As measured, NbO2 (I41/a) has a volume of 11.59 Å³/atom (diffraction).
Q: What does vdW-DF3-opt1 give for alpha-NbO2 (I41/a)?
A: The V/N is 11.7 Å³ per atom.

Task: estimate the r²SCAN result for Sr2Au4ZnSn3 (P-4m2).
Answer: V/N 24.1 Å³ per atom

Task: estimate the r²SCAN result for NdCo3Ga2 (Cmmm).
Answer: V/N 15.6 Å³ per atom

Q: What does HSE give for AlS (P63/mmc)?
A: The V/N is 24.3 Å³ per atom.

Q: What does PET-OMat-S (machine-learned potential) give for Sc<sub>3</sub>Ni<sub>2</sub>Cd (P4/mmm)?
A: The V/N is 18.0 Å³ per atom.

Q: What does GGA-PBEsol give for In<sub>2</sub>Ga<sub>2</sub>SbN<sub>5</sub> (R3m)?
A: The V/N is 14.2 Å³ per atom.

Task: estimate the r²SCAN result for BiCdSbO6 (P312).
Answer: V/N 13.5 Å³ per atom

Q: What does r2SCANh give for Cu<sub>16</sub>Cd<sub>8</sub>Si<sub>7</sub>CSe<sub>24</sub>S<sub>8</sub> (Cm)?
A: The V/N is 21.2 Å³ per atom.

Q: What does DFT-LDA give for PbHg<sub>2</sub>Zn<sub>2</sub>Se<sub>5</sub> (R3m)?
A: The V/N is 27.5 Å³ per atom.

Task: estimate the r2SCAN+rVV10 result for C12H16Br2MnN8 (C2/c).
Answer: V/N 10.6 Å³ per atom

Task: estimate the r²SCAN result for YMo2Si2C (P4/mmm).
Answer: V/N 15.6 Å³ per atom

Q: What does r²SCAN give for a random alloy of GaP0.969N0.031 (F-43m)?
A: The V/N is 19.9 Å³ per atom.

Task: estimate the EAM (force field) result for PtAu3 (P4/mmm).
Answer: V/N 16.5 Å³ per atom

Q: What does SevenNet-l3i5 (machine-learned potential) give for Zn<sub>6</sub>IrPt (P4/mmm)?
A: The V/N is 14.4 Å³ per atom.

Task: estimate the r²SCAN result for BaBe<sub>5</sub>P<sub>4</sub> (I-4).
Answer: V/N 15.3 Å³ per atom

Task: estimate the r²SCAN result for KNa<sub>3</sub>Al<sub>4</sub>Ge<sub>4</sub>O<sub>16</sub> (P2<sub>1</sub>).
Answer: V/N 13.7 Å³ per atom

As measured, V3Pd (Pm-3n) has a volume of 14.07 Å³/atom (diffraction).
Q: What does GGA-PBEsol give for V3Pd (Pm-3m)?
A: The V/N is 13.5 Å³ per atom.

Q: What does GGA-PBEsol give for Lu<sub>2</sub>Cr<sub>2</sub>C<sub>3</sub> (C2/m) (+0.8% (100) biaxial strain)?
A: The V/N is 12.4 Å³ per atom.

Task: estimate the GGA-PBEsol result for Mg<sub>3</sub>ZnSeTe<sub>3</sub> (Cm) (+0.75% (100) biaxial strain).
Answer: V/N 30.4 Å³ per atom

Measurements on CaAuBi (F-43m) find a volume of 26.80 Å³/atom (diffraction).
Q: What does OFR2 give for CaAuBi (P4/nmm)?
A: The V/N is 26.4 Å³ per atom.

Q: What does HSE give for Al<sub>8</sub>As<sub>3</sub>PSb<sub>4</sub> (C2)?
A: The V/N is 25.5 Å³ per atom.

Q: What does MACE-MPA-0 (machine-learned potential) give for scheelite SrWO4 (I41/a) (+0.75% uniaxial strain along [110])?
A: The V/N is 15.5 Å³ per atom.

Experiment gives Cd2SnO4 (Pbam) a volume of 12.51 Å³/atom (diffraction).
Task: estimate the GGA-PBEsol result for inverse spinel cadmium stannate (Imma).
Answer: V/N 13.9 Å³ per atom

Experiment gives Mo2N (I41/amd) a volume of 11.76 Å³/atom (diffraction).
Task: estimate the r²SCAN result for dimolybdenum nitride (P6<sub>3</sub>/mmc).
Answer: V/N 12.0 Å³ per atom

Q: What does MACE-MPA-0 (machine-learned potential) give for Ga<sub>3</sub>Al<sub>4</sub>N<sub>3</sub>As<sub>4</sub> (Imm2) (remark: doubtful: it relaxed to a cell whose proportions differ from the given one's by over 8%)?
A: The V/N is 17.1 Å³ per atom.

Q: What does r2SCAN+U+rVV10 give for KCoNpCl<sub>6</sub> (P312)?
A: The V/N is 29.0 Å³ per atom.

Experimentally, CsTmZnTe3 (Cmcm) has a volume of 34.86 Å³/atom (153 K, diffraction).
Task: estimate the GGA-PBEsol result for CsTmZnTe<sub>3</sub> (Cmcm).
Answer: V/N 34.4 Å³ per atom

Task: estimate the r²SCAN result for Ba<sub>5</sub>Ga<sub>6</sub> (Cmmm).
Answer: V/N 33.9 Å³ per atom

Q: What does r²SCAN give for Ba<sub>2</sub>Pd<sub>5</sub>As<sub>3</sub> (Ibam)?
A: The V/N is 21.2 Å³ per atom.

When GeI2 (P-6m2) is measured, the volume is 32.94 Å³/atom (diffraction).
Task: estimate the optB86b-vdW result for 1T-germanium diiodide.
Answer: V/N 35.5 Å³ per atom

Q: What does MACE-MPA-0 (machine-learned potential) give for Cd<sub>3</sub>SnSe<sub>3</sub>Te (Amm2)?
A: The V/N is 26.0 Å³ per atom.

Q: What does PET-OMat-S+D3(BJ) (machine-learned potential) give for methylammonium hexafluorosilicate (C2/c)?
A: The V/N is 9.3 Å³ per atom.